First-principles data

| Crystal | Symmetry | Case | Functional | Result | experimental value |
|---|---|---|---|---|---|
| La3Pd4Cd4 | Immm, No. 71 | - | SevenNet-0 (machine-learned potential) | G_Hill 11.76 GPa; Young's modulus (Voigt–Reuss–Hill average) 33.45 GPa; νH 0.422; polycrystalline longitudinal elastic wave velocity vl 3.241 km s⁻¹; transverse sound velocity vt of the polycrystalline aggregate 1.192 km s⁻¹; elastic-constant Debye temperature TD 140.6 K | - |
| Li5S2Cl | P21/c, No. 14 | - | r2SCAN | valence-band hole effective mass at an angle of 5° to a 1.4 m₀; hole mass 5° off the ab-plane normal 3.0 m₀; effective hole mass parallel to b 5.6 m₀ | - |
| AgSnP2Se6 | C2, No. 5 | - | r2SCAN+rVV10 | bandgap calculated with spin–orbit coupling (SOC) 0.00 eV | - |
| O1-LiTiS2 | - | - | HISS | calculated bandgap energy 0.00 eV | - |
| stannite-type Cu2ZnGeSe4 | - | Cu monovacancy, at the chemical potential limit most favorable to the defect | r2SCAN with HSE06 band edges | E_form at the VBM (q = 0) 0.60 eV; E_form at the VBM (q = -1) 0.64 eV | - |
| Ca2C4N4SeS3 | P1, No. 1 | - | MACE-MPA-0+D3(BJ) (machine-learned potential) | bulk elastic modulus 28 GPa | - |
| Cs3Bi2Br9 | P-3m1, No. 164 | ε_biax = -3% in the (0001) plane | evGW0@r2SCAN | calculated direct gap Eg,dir 4.391 eV | unstrained Cs3Bi2Br9 (P-3m1): optical gap = 2.66 eV (powder, diffuse reflectance) |
| half-Heusler TiIrSn | - | - | r2SCAN | average atomic basin volume of titanium from Bader analysis 11.1 Å^3; average atomic basin volume of iridium from Bader analysis 26.7 Å^3; average atomic basin volume of tin from Bader analysis 21.0 Å^3 | - |